Computed values

Li<sub>2</sub>PbF<sub>6</sub> (space group Fddd)
functional: r²SCAN
volume per atom: 13.0 Å^3/atom

LiCaSiPN4 (space group I-4)
functional: r2SCAN+rVV10
volume per atom: 10.7 Å^3/atom

GaAs, 2 GPa
functional: GGA-PBEsol
volume per atom: 22.4 Å^3/atom
lab value: GaAs (F-43m) at ambient pressure: volume = 22.59 Å³/atom (diffraction)

rutile GeO<sub>2</sub> (space group P4<sub>2</sub>/mnm), 1.5 GPa
functional: rigid-ion Morse (force field)
volume per atom: 9.4 Å^3/atom
lab value: GeO2 (P42/mnm) at ambient pressure: volume = 9.22 Å³/atom (diffraction)